Calculated properties

## CuGe2LaPt (space group P4/nmm, no. 129)
DFT-r2SCAN results
⟨q_Bader⟩(La): 1.61 e
⟨q_Bader⟩(Pt): -1.29 e
⟨q_Bader⟩(Cu): -0.22 e
⟨q_Bader⟩(Ge): -0.06 e

## hexagonal Ta5N6(10-10) deposited on orthorhombic Rb2PtS2(001)
r2SCAN+rVV10 results
shortest film–substrate distance: 2.44 Å
interface dipole Δ: 3.75 eV

## Pb2S3Sr (space group P-3m1, no. 164), same cell size and shape as SrPb2Se3
DFT-HSE06 results
calculated VBM–CBM gap: 1.95 eV

## Cu2TeCl (space group P4mm)
r2SCAN+rVV10 results
G-modulus: 11 GPa
Young's modulus E: 28 GPa

## cubic SrF2(111) deposited on orthorhombic BaCO3(100)
r2SCAN+rVV10 with HSE06 band edges results
valence-band edge of SrF2 above that of BaCO3: -2.40 eV
conduction-band edge of SrF2 above that of BaCO3: 0.409 eV

## Al2TiV (space group P4/mmm, no. 123)
DFT-r2SCAN results
density of states within about 0.2 eV of the Fermi energy: 0.623 states/eV per atom
Fermi-surface average of vF: 3.568 10⁵ m/s

## Br8Ga2Sr (space group C2/m, no. 12)
r2SCAN+rVV10 results
remark: has imaginary modes
most negative vibrational frequency of the lattice: -37 1/cm
ω_max: 311 1/cm
maximum longitudinal phonon frequency at the Gamma point: 311 1/cm

## LaGdIr2P2O2 (space group P4mm)
DFT-r2SCAN results
total magnetic moment per atom: 0.00 μB per atom

## geikielite (MgTiO3) (space group R-3)
a hybrid's calculation of manganese's light (HSE06 ΔSCF on r2SCAN+U's structure, scaled to measurement) results
luminescence energy of divalent manganese: 1.704 eV

## MgRhGa2 (space group P21/c)
DFT-r2SCAN results
real permittivity ε′ at 633 nm: 6.1
imaginary relative permittivity (2nk) at 633 nm: 23

## C12H12N4 (space group C2/c)
r2SCAN+rVV10 results
mh* along b: 1.1 mₑ
hole effective mass along [001]: 2.5 mₑ
mh* normal to the bc plane: 49 mₑ

## AsRuTe (space group P21/c, no. 14), arsenic vacancy defect
r2SCAN with HSE06 band edges results
remark: further charges may be stable
zero-phonon transition energy for electron capture by the q = 0 defect: 0.89 eV
reorganisation energy λ for electron capture by a centre of charge 0: 0.17 eV
average vibrational quantum for electron capture by a centre of charge 0: 24 meV
lower limit of the Huang-Rhys parameter for electron capture at q = 0: 7.3
classical nonradiative multiphonon (NMP) barrier for electron capture in charge state 0: 0.74 eV
luminescence band maximum for radiative capture of an electron by the defect with charge 0: 0.72 eV

## P2S6Sr (space group C2/c, no. 15)
r2SCAN+rVV10 results
remark: elastically unstable
C11: 49.9 GPa
C12: 17.4 GPa
C13: 5.1 GPa
C22: 43.5 GPa
C23: 28.5 GPa
C33: 66.8 GPa

## Ag2MgSnS4 (space group I-4)
r2SCAN shifted to the HSE06 gap results
calculated optical absorption onset relative to Eg: 0.10 eV
direct absorption edge (α = 10 μm⁻¹): 2.97 eV
α_direct at λ = 589 nm: 1.3 per μm
ideal solar cell efficiency η (thickness L = 0.5 μm, direct absorption): 21.2 %

## Ca4Cd3Ge4Hg (space group I-42m, no. 121)
DFT-PBEsol results
atomic volume: 23.1 Å³ per atom

## NbSi2Ta2 (space group P4/mbm, no. 127)
DFT-HSE06 results
density of states within about 0.2 eV of the Fermi energy: 0.460 states/eV per atom